Task: estimate the HSE06 result for monoclinic Cu2SiS3 (Cc) (+5.4% shear strain between [010] and [100]) (remark: without LO-TO splitting).
Answer: maximum zone-center phonon frequency (no LO-TO splitting) 575 cm^-1

Task: estimate the r2SCAN result for Ag5Se (Cmmm).
Answer: average Bader volume of Ag 17.4 Å^3 and average Bader volume of Se 21.6 Å^3

Q: What does r2SCAN give for Pd2NbGa (P4/mmm) (remark: metallic, and in good metals electrons carry most of the heat)?
A: The Pugh's ratio B/G is 2.80, the P-wave velocity VP is 5.21 km s⁻¹, the speed of sound (transverse waves) is 2.56 km s⁻¹, the mean sound speed is 2.88 km s⁻¹, the Debye temperature is 346 K and the κL,min is 0.94 W/(m·K).

Q: What does r2SCAN+SOC give for free holes in NaGeTaO5 (C2/c) (remark: The holes are so heavy that they may hop rather than move in bands, which the calculation assumes)?
A: The thermopower S with 1e+18 carriers/cm³ at 900 K is 860 μV K⁻¹, the thermopower S with 1e+19 carriers/cm³ at 900 K is 662 μV K⁻¹, the thermopower S with 1e+20 carriers/cm³ at 900 K is 464 μV K⁻¹ and the thermopower S with 1e+21 carriers/cm³ at 900 K is 266 μV K⁻¹.

Task: estimate the r2SCAN+U+rVV10 result for MoCl3 (P-31c).
Answer: elastic modulus c11 49.5 GPa, elastic modulus c12 12.5 GPa, elastic modulus c13 7.9 GPa, elastic modulus c33 26.0 GPa, elastic modulus c44 6.7 GPa and elastic modulus c15 -2.6 GPa

Q: What does r2SCAN+rVV10 give for the 2D heterostructure MoO3/WSe2 (remark: unreliable, as it has next to no gap)?
A: The interlayer binding energy per unit area is 13.41 meV/Å^2.

Q: What does r2SCAN give for Pd3Bi2As (Cmc21)?
A: The average Bader volume of Pd is 18.4 Å^3, the average Bader volume of Bi is 25.0 Å^3 and the average Bader volume of As is 17.8 Å^3.

Q: What does r2SCAN+rVV10 with HSE06 band edges give for P on As's site in Ba3Si2As4 (C2/c) (site 8f at 0.25 0.2 0.29, in the growth that favours it most)?
A: The defect formation energy at mid-gap is 0.14 eV.

Q: What does r2SCAN+rVV10 and r2SCAN give for CdSiSb2 (I-42d)?
A: The conduction-band Fröhlich electron–phonon coupling constant is 0.038, the polaronic binding energy of a conduction electron is 0.71 meV, the electron polaron effective mass is 0.051 mₑ, the dimensionless Fröhlich hole–phonon coupling constant is 0.066, the h⁺ polaron binding energy is 1.2 meV and the effective longitudinal optical phonon frequency is 19 meV.

Q: What does rVV10 give for TiSTe (P-3m1) (biaxially strained by -3% in the (0001) plane)?
A: The lowest optical phonon frequency at Γ (imaginary shown as negative) is 31.99 cm^-1.

Task: estimate the r2SCAN result for DyPaO4 (P4/mmm).
Answer: phonon thermal conductivity κph in the direction where it is highest, from the Boltzmann equation with r2SCAN at 300 K 12.00 W/(m·K)

Task: estimate the r2SCAN result for Ge7Si9 (Pm) (at 300 K).
Answer: lattice thermal conductivity (kL) 37 W/(m·K), isotope-pure lattice thermal conductivity (LTC) 40 W/(m·K), polycrystalline lattice thermal conductivity (100 nm grain size) 8.7 W/(m·K), lattice thermal diffusivity αL 22 mm²/s, volumetric heat capacity at constant volume 1.66 MJ/(m³ K) and mode-heat-capacity-weighted average anharmonic linewidth as a percentage of frequency 0.34

Task: estimate the r2SCAN+SOC result for n-type carriers in HgTeO3 (P-1).
Answer: thermopower S with 1e+18 carriers/cm³ at 600 K -663 μV K⁻¹, thermopower S with 1e+19 carriers/cm³ at 600 K -466 μV K⁻¹, thermopower S with 1e+20 carriers/cm³ at 600 K -272 μV K⁻¹ and thermopower S with 1e+21 carriers/cm³ at 600 K -102 μV K⁻¹

Q: What does r2SCAN with HSE06 band edges give for N replacing O in majindeite (Mg2Mo3O8) (2b position, (x, y, z) = (1/3, 2/3, 0.82), growth chemical potentials giving the defect its lowest E_form)?
A: The ΔEf(q = +1) with the Fermi energy at the VBM is 0.67 eV, the ΔEf(q = 0) with the Fermi energy at the VBM is 1.44 eV and the ΔEf(q = -1) with the Fermi energy at the VBM is 2.48 eV.

Task: estimate the r2SCAN+SOC result for Mg2CdZnSe4 (I-42m).
Answer: valence-band spin-orbit splitting ΔSO 0.37 eV, spin-orbit-induced spin splitting in the valence band 0.00 meV and conduction-band spin splitting 0.00 meV

Q: What does r2SCAN give for SrPt3Sb2 (C2/m)?
A: The bulk resistivity times mean free path along the axis where the product is largest is 37.2 ×10⁻¹⁶ Ω m².

Q: What does r2SCAN give for Ba3Sn4Ge2 (C2/m)?
A: The elastic modulus c44 is 43.0 GPa, the elastic modulus c55 is 27.0 GPa, the elastic modulus c66 is 17.0 GPa, the elastic modulus c15 is -17.7 GPa, the elastic modulus c25 is 6.0 GPa and the elastic modulus c35 is 1.8 GPa.

Task: estimate the SevenNet-l3i5 (machine-learned potential) result for Cu4Fe2SiGeS8 (Pm).
Answer: lowest optical phonon frequency at Γ (imaginary shown as negative) 60.31 cm^-1

Q: What does r2SCAN+rVV10 give for recoil-free γ-ray resonance absorption by iridium-193 in Ba4IrAu (C2/c)?
A: The isomer shift (IS) at the Ir site relative to Ir metal is 3.08 mm/s.

In experiments on YB2 (P6/mmm), the volume is 12.12 Å³/atom (diffraction).
Q: What does N12 give for YB2 (Cmcm)?
A: The average volume per atom is 13.1 Å^3/atom.

Q: What does r2SCAN give for rock-salt TiC (Fm-3m)?
A: The total magnetic moment per atom is 0.00 μB per atom.

Q: What does r2SCAN give for Ni6PtSb (P-6m2)?
A: The Fermi-level DOS including spin-orbit effects is 1.38 per eV per atom.

Q: What does r2SCAN give for Ca2IrZn3 (P63/mmc)?
A: The electron occupation of the 5d subshell per iridium atom is 8.7, the barycentre of the filled part of the Ir 5d band referenced to the Fermi energy is -2.21 eV, the electron occupation of the 3d subshell per zinc atom is 10 and the barycentre of the filled part of the Zn 3d band referenced to the Fermi energy is -7.30 eV.

Q: What does HSE06+SOC give for n-type carriers in PtSi3As2 (P1)?
A: The thermopower S with 1e+18 carriers/cm³ at 600 K is -511 μV K⁻¹, the thermopower S with 1e+19 carriers/cm³ at 600 K is -322 μV K⁻¹, the thermopower S with 1e+20 carriers/cm³ at 600 K is -174 μV K⁻¹ and the thermopower S with 1e+21 carriers/cm³ at 600 K is -54 μV K⁻¹.